Task: estimate the PBEsol result for In₇Pb₅ (space group Pmm2).
Answer: bulk modulus 45 GPa

Q: What does LAK give for pyrochlore-type lanthanum zirconate?
A: The bulk modulus is 165 GPa.
Measurements on it find a bulk modulus of 168 GPa (powder, synchrotron XRD in a diamond anvil cell).

Task: estimate the r2SCAN result for Ta5Ga3 (space group I4/mcm).
Answer: bulk modulus 199 GPa

Task: estimate the r2SCAN+rVV10 result for palladium sulfite (space group P2₁/m).
Answer: bulk modulus 49 GPa